[r2SCAN meta-GGA] Mg4PdZn in I422: volume-normalised absorption cross-section of a small spherical particle in water over 400–700 nm = 15 μm²/μm³, volume-normalised absorption cross-section of a small spherical particle in water over 700–1350 nm = 2.2 μm²/μm³
[r2SCAN+rVV10] silicon barium aluminum boron oxynitride glass (Si0.57Ba0.25Al0.12B0.06O0.555N0.736) (remark: a learned potential made the glass): average Born effective charge of Al = 2.61 e, average Born effective charge of B = 1.75 e, average Born effective charge of Ba = 2.69 e, average Born effective charge of N = -2.28 e, average Born effective charge of O = -1.99 e, average Born effective charge of Si = 3.01 e
[r2SCAN meta-GGA] monoclinic TcO2, temperature: 300 K: phonon thermal conductivity in the a direction inside one 100 nm grain = 15 W m-1 K-1, b-axis lattice thermal conductivity of a single 100 nm grain = 18 W m-1 K-1, lattice thermal conductivity along the c axis within a single 100 nm grain = 16 W m-1 K-1
[r2SCAN meta-GGA] Fe4 Hf5 Zn1 in P4/mmm, #123: Hf 5d PDOS at EF (states/eV/Hf atom) = 0.41, Fe 3d PDOS at EF (states/eV/Fe atom) = 0.37, Zn 3d PDOS at EF (states/eV/Zn atom) = 0.017
[r2SCAN+rVV10] Fr1 P1 Ra1 in Pnma, #62: principal EFG component Vzz at the Fr site = 9.16 ×10²¹ V/m², francium electric field gradient (EFG) asymmetry parameter = 0.77, principal EFG component Vzz at the Ra site = 15.5 ×10²¹ V/m², radium electric field gradient (EFG) asymmetry parameter = 0.36, principal EFG component Vzz at the P site = 0.73 ×10²¹ V/m², phosphorus electric field gradient (EFG) asymmetry parameter = 0.16
[GW (G₀W₀@PBEsol)] ordered CuIn0.5Ga0.5Te2 in I-4, #82: calculated electronic band gap = 1.4 eV [expt.: CuIn0.5Ga0.5Te2 (alloy, I-42d): band gap = 1.27 eV (film, optical absorption)]
[r2SCAN meta-GGA] Ga5 Ge1 Ti2 in Cmmm, #65: atomic volume = 15 Å3/atom
[r2SCAN meta-GGA] Mg7 Y3 in C2/m, #12: rigidity modulus = 22.5 GPa, Young modulus = 57.1 GPa, Poisson's ratio = 0.27, density = 2.83 g cm⁻³, bulk modulus B = 41.6 GPa, universal anisotropy factor AU = 3.8
[HSE06 hybrid DFT] Ba2 O6 Pb1 W1 in C2/m, #12: formation energy per atom = -2.4 eV/atom
[r2SCAN shifted to the HSE06 gap] Ca1 H6 Mn1 Na1 in F-43m, #216: direct absorption coefficient at 589 nm = 0.00 per μm, ideal solar cell efficiency η (thickness L = 0.5 μm, direct absorption) = 3.3 %
[r2SCAN meta-GGA] La3 Ni2 Si4 in C2/m, #12: resistivity–mean free path product along the worst axis = 41.2 ×10⁻¹⁶ Ω m²
[DFT (PBEsol)] Mo1 N3 Ta2 in P-62c, #190: N(E) within ~0.4 eV of EF = 0.394 states/eV per atom, arithmetic mean of the Voigt and Reuss shear moduli = 140.9 GPa, Young's modulus E in the Hill approximation = 368.8 GPa, elastic tensor component C11 = 475.2 GPa, elastic tensor component C12 = 263.2 GPa, elastic tensor component C13 = 200.9 GPa
[r2SCAN meta-GGA] Rb2Pb4O7 in P-1: minimum lead–oxygen bond distance d_min = 2.15 Å, minimum rubidium–oxygen bond distance d_min = 2.82 Å
[r2SCAN+U and HSE06] Cs1 F4 Ti1 in P4/nmm, #129: wavenumber of the most intense infrared band = 456 cm-1, maximum IR mode intensity = 786 km/mol, combined IR intensity of all vibrational modes = 1984 km/mol, highest LO frequency of the IR-active modes = 676 cm-1
[HSE06 hybrid DFT] Ba2 Bi1 Mg1 Sb1 in Cmc21, #36, Cr on the Mg site (Cr(Mg)): (+/0) donor level above the valence band = 0.01 eV, (+/0) donor level below the conduction band = 1.19 eV, (0/-) acceptor level above the valence band = 0.45 eV, (0/-) acceptor level below the conduction band = 0.74 eV
[HSE06 hybrid DFT] Y6SbO12 in R-3: min. optical phonon freq. at Γ (imag. as negative) = -74.38 cm-1